Calculated properties

Calculations on K2LiSb3O9 in Pn-3 with HSE06 hybrid DFT yield a calculated energy band gap of 4.02 eV.
Calculations on Ta2WSiC4 in P3m1 (+2.25% biaxial strain in the (0001) plane, other dimensions held) with HSE06 hybrid DFT yield a calculated energy band gap of 0.00 eV.
Calculations on a random alloy of Pt0.762Hf0.238Se2 in P-3m1 with HSE06 hybrid DFT yield a calculated energy band gap of 0.94 eV.
Calculations on K2ReS4 in P2_1/m with HSE06 hybrid DFT yield a calculated energy band gap of 0.56 eV.
With HISS+SOC, we obtain for Sc2SeSF2 in Pmm2 (3 + 3 superlattice) a calculated energy band gap of 1.65 eV.
With HSE06 hybrid DFT, we obtain for calcium magnesium metasilicate diopside a calculated energy band gap of 6.96 eV.
With GGA-PBEsol, we obtain for Pb2Cd3SeTe4 in Cm a calculated energy band gap of 1.07 eV.
With HSE06 hybrid DFT, we obtain for KZnBe2F8 in R-3 a calculated energy band gap of 0.07 eV.
Calculations on GaIn4As5 in Cm with r2SCAN meta-GGA yield a calculated energy band gap of 0.16 eV. Experiment gives Ga0.2In0.8As (alloy, F-43m) a band gap of 0.51 eV (film, 300 K, direct; epitaxial single crystal on (100) GaAs, n = 1e17-1e18 cm-3, electroreflectance).
Calculations on SrLaAuGe in F-43m with HSE06 hybrid DFT yield a calculated energy band gap of 0.00 eV.
Calculations on CdO in Fm-3m (+1.6% biaxial strain in the (001) plane) with rev-vdW-DF2 yield a calculated energy band gap of 0.00 eV. As measured, unstrained CdO (Fm-3m) has an optical gap of 2.3 eV.
With HISS, we obtain for Cd3Zn2S3Se2 in R3m a calculated energy band gap of 2.59 eV.
With CAM-B3LYP, we obtain for Ti2PtNiGe2 in R3m a calculated energy band gap of 3.60 eV.
Calculations on Li2AgSb in Amm2 with HSE06 hybrid DFT yield a calculated energy band gap of 0.00 eV.
With DD-r2SCANH, we obtain for β-aluminium titanate in Cmcm a calculated energy band gap of 5.94 eV.
With GW (G0W0@PBE), we obtain for CsCN5O2 in Cc a calculated energy band gap of 6.42 eV.
Calculations on Ti6AlGa2N3 in C2/m (on the lattice of Zr6AlGa2N3) with GGA-PBEsol yield a calculated energy band gap of 0.00 eV.
With r2SCAN meta-GGA, we obtain for Ba6Ca2RuIr3O18 in Cm a calculated energy band gap of 0.00 eV.
With GW (G0W0@r2SCAN), we obtain for Ga7AlO12 in P-1 a calculated energy band gap of 5.17 eV.
Calculations on bulk Janus 3R-MoSSe (-1.5% biaxial strain in the (0001) plane) with r2SCAN+D3(BJ) yield a calculated energy band gap of 0.99 eV. Measurements on MoSSe (P3m1) find an optical gap of 1.78 eV (film, 1 layer, 0 K, photoluminescence of the neutral exciton).
With r2SCAN+U, we obtain for MgPaPuO6 in P-31c a calculated energy band gap of 1.79 eV.
Calculations on PuNi3-type ThFe3 with r2SCAN meta-GGA yield a calculated energy band gap of 0.00 eV.
With HSE06 hybrid DFT, we obtain for Cs2CdPdF6 in I4/mmm a calculated energy band gap of 3.25 eV.
Calculations on Mg4CuGa in C2/c with r2SCAN meta-GGA yield a calculated energy band gap of 0.00 eV.
With TASK, we obtain for chalcopyrite-type zinc silicon phosphide a calculated energy band gap of 2.01 eV. Measurements on ZnSiP2 (I-42d) find a band gap of 2.1 eV (chalcopyrite).
Calculations on YSc(AsO4)2 in I-4m2 with HSE06 hybrid DFT yield a calculated energy band gap of 5.94 eV.
Calculations on C9H12O3 in P-1 with HSE06 hybrid DFT yield a calculated energy band gap of 5.15 eV.
Calculations on Ca(NH3BH3)2(BH4)2 in Aea2 with HSE06 hybrid DFT yield a calculated energy band gap of 7.08 eV.
With HSE06 hybrid DFT, we obtain for Na4PbSi2Se6 in C2 a calculated energy band gap of 2.72 eV.
Calculations on Y6AlGaSe4 in C2/m with DFT-LDA yield a calculated energy band gap of 0.00 eV.
Calculations on TlScGeI6 in P312 with HSE06 hybrid DFT yield a calculated energy band gap of 2.85 eV.
Calculations on AlYPd2 in P4/mmm with r2SCAN meta-GGA yield a calculated energy band gap of 0.00 eV.